{"compound": "KAg2Br4", "space_group": "C2/c", "method": "HSE", "calculated band-gap energy [eV]": 0.57}
{"compound": "Sc3AsTe(100) surface", "space_group": "P21/m, No. 11", "system": "slab thickness = 12.8 Å", "method": "GGA-PBEsol", "calculated band-gap energy [eV]": 0.00}
{"compound": "Zn3Cu", "space_group": "Pmmm", "method": "LDA", "calculated band-gap energy [eV]": 0.00}
{"compound": "InGa3Al2P6", "space_group": "Cm", "method": "r²SCAN", "calculated band-gap energy [eV]": 1.76}
{"compound": "Al3B3P4As2", "space_group": "P3m1, No. 156", "method": "SCAN", "calculated band-gap energy [eV]": 0.59}
{"compound": "defect chalcopyrite CdGa2Te4", "method": "DD-RSH-CAM with spin-orbit coupling", "calculated band-gap energy [eV]": 1.91}
{"compound": "4H-ZnS", "space_group": "P63mc, No. 186", "system": "under uniaxial strain of -1.2% in the [11-20] direction", "measured": "unstrained ZnS (4H, P63mc): band gap = 3.85 eV", "method": "GLLB-SC", "calculated band-gap energy [eV]": 3.64}
{"compound": "FeSi-type CoSi", "system": "under uniaxial strain of +3% in the [111] direction", "method": "HSE", "calculated band-gap energy [eV]": 0.00}
{"compound": "ScSbS3", "space_group": "P21/m, No. 11", "method": "HSE", "calculated band-gap energy [eV]": 1.33}
{"compound": "V3Sb(PO4)4", "space_group": "Pm, No. 6", "method": "HSE", "calculated band-gap energy [eV]": 2.81}
{"compound": "Pd3P2S8", "space_group": "P-3m1, No. 164", "system": "r2SCAN+rVV10 optimized structure", "measured": "optical gap = 2.0 eV (roughly, at 300 K, from a Tauc plot of transmittance, on an exfoliated single crystal)", "method": "r²SCANh", "calculated band-gap energy [eV]": 2.40}
{"compound": "SbI3F6", "space_group": "C2", "method": "optB86b-vdW", "calculated band-gap energy [eV]": 1.27}
{"compound": "C10H9BrClNO2", "space_group": "P21, No. 4", "system": "at 4 GPa", "method": "rev-vdW-DF2", "calculated band-gap energy [eV]": 3.63}
{"compound": "BaSr2Ge3O9", "space_group": "P-1", "method": "HSE", "calculated band-gap energy [eV]": 5.09}
{"compound": "C18H18Cl2N2O2", "space_group": "P-1, No. 2", "method": "rVV10", "calculated band-gap energy [eV]": 2.78}
{"compound": "AuGaSb", "space_group": "P-1, No. 2", "method": "HSE", "calculated band-gap energy [eV]": 0.00}